[r²SCAN + spin-orbit coupling] PdRuSb2Zr2 (I-42d), conduction electrons (remark: The undoped crystal's own electrons and holes change the coefficient by 10 μV/K or more up to 10¹⁸ per cm³ at 900 K, and the second set's often at heavier doping and lower temperature too. Those values hang on the gap, and on giving electrons and holes the same relaxation time. HSE06 gives these bands a gap of 1.14 eV): Seebeck coefficient at 900 K (doping 1e+18 per cm³) = -331 μV/K, Seebeck coefficient at 900 K (doping 1e+19 per cm³) = -471 μV/K, Seebeck coefficient at 900 K (doping 1e+20 per cm³) = -286 μV/K, Seebeck coefficient at 900 K (doping 1e+21 per cm³) = -117 μV/K
[HSE06 + spin-orbit coupling] zinc hexathiohypodiphosphate (Zn2P2S6) (C2/m), conduction electrons: highest power factor over relaxation time (300 K) = 22 ×10¹⁰ W/(m K² s), highest power factor over relaxation time (600 K) = 54 ×10¹⁰ W/(m K² s), highest power factor over relaxation time (900 K) = 80 ×10¹⁰ W/(m K² s)
[r²SCAN] AgIn3La3Pd2 (P-62m): mean Bader charge (La) = 1.44 e, mean Bader charge (Pd) = -1.29 e, mean Bader charge (Ag) = -0.80 e, mean Bader charge (In) = -0.31 e
[PBEsol + spin-orbit coupling] TaMoC (P4/nmm): superconducting temperature at other mu star (0.10) = 14 K, superconducting temperature at other mu star (0.16) = 9.5 K
[r²SCAN] IrTaO4 (P-421m), (110) surface: surface energy = 1.4 J/m2
[r²SCAN] Cu6Zn8Al (R-3): formation energy = -0.1 eV/atom
[r²SCAN] BCuSSe (Cc): energy above hull = 35 meV/atom, cohesive energy = 4.20 eV/atom, density = 4.99 g/cm³
[r²SCAN+U] FeO6Sc2Ti (P1): bulk modulus = 182 GPa
[r²SCAN] MgSc2Si2 (P4/mbm): states at the Fermi level = 0.31 per eV per atom
[r²SCAN+rVV10] AgSc5Se8 (F-43m): rms displacement along one axis at 298 K (Ag) = 0.131 Å, rms displacement along one axis at 298 K (Sc) = 0.110 Å, rms displacement along one axis at 298 K (Se) = 0.108 Å
[r²SCAN] Na3ScU2N6 (C2/m): field gradient Vzz (Sc) = 4.21 ×10²¹ V/m², field gradient's asymmetry (Sc) = 0.00, quadrupole coupling size (Sc) = 22.4 MHz, highest NQR line (Sc) = 4.80 MHz, field gradient Vzz (U) = 75.4 ×10²¹ V/m², field gradient's asymmetry (U) = 0.00
[r²SCAN] BNi6SiY2 (R-3m): field gradient Vzz (Si) = -4.14 ×10²¹ V/m², field gradient's asymmetry (Si) = 0.00, field gradient Vzz (B) = 0.27 ×10²¹ V/m², field gradient's asymmetry (B) = 0.00, quadrupole coupling size (B) = 0.264 MHz, highest NQR line (B) = 0.132 MHz
[r²SCAN] ScCoNiAl (F-43m): shear modulus = 83.1 GPa, Young's modulus = 207 GPa, Poisson ratio = 0.24, density = 5.79 g/cm³, hydrostatic bulk modulus = 134 GPa, universal anisotropy index = 0.10
[r²SCAN] rhombohedral diindium trioxide: bulk modulus = 176 GPa [observed: bulk modulus 176 GPa (powder, room-temperature X-ray diffraction in a diamond anvil cell)]
[r²SCAN+rVV10 shifted to the HSE06 gap] Cs3InCl4 (Cmcm): onset of direct absorption at 1 per μm = 4.19 eV, calculated onset above band gap = 0.24 eV, onset of direct absorption at 10 per μm = 4.27 eV, direct absorption at 589 nm = 0.00 per μm, efficiency of an ideal solar cell 0.5 μm thick by direct absorption = 0.0 %
[MS2] TiCu2Al (Fm-3m): volume = 13 Å³/atom [observed: volume 13.66 Å³/atom (diffraction)]
[HSE06] Cs2N4O14U (P21/c): calculated band gap = 4.0 eV
[HISS] Cd5S2Se3 (R3m), (11-20) surface, 6.3 Å film: calculated smallest direct gap = 2.826 eV
[HSE06] Cu2ZnGeS3.583Se0.417 (I-42m), random alloy: gaps to the conduction edge at other points (zone-boundary point k = (0.5, 0.5, 0)) = 1.74 eV
[r²SCAN] Cu2LuO4 (I41/a): magnetic moment = 0.1 μB/atom
[HSE06 + spin-orbit coupling] Hg0.125Cd0.875Se/Hg0.1875Zn0.8125Se0.8125Te0.1875 on Hg0.1875Mg0.8125Se(001): electron barrier from the first layer into the second = 0.467 eV, hole barrier from the first layer into the second = -0.224 eV, calculated first layer's gap = 1.097 eV, calculated second layer's gap = 1.340 eV
[r²SCAN+rVV10] hexagonal Sb2Te (P-3m1), Co at the Sb position (site 3 of 3), 1 out of 24: density of states within about 0.4 eV of the Fermi level = 0.268 states/eV per atom
[r²SCAN] BaCa2O12Y6 (P-6): largest longitudinal e = 0.23 C/m², largest longitudinal d = 1.7 pC/N, largest shear d = 3.5 pC/N, size of hydrostatic d = 0.0 pC/N, largest longitudinal g = 9.1 mV m/N, largest thickness coupling k2 = 0.1 %
[r²SCAN] H6Li4Ru (R-3c): formation energy = -0.5 eV/atom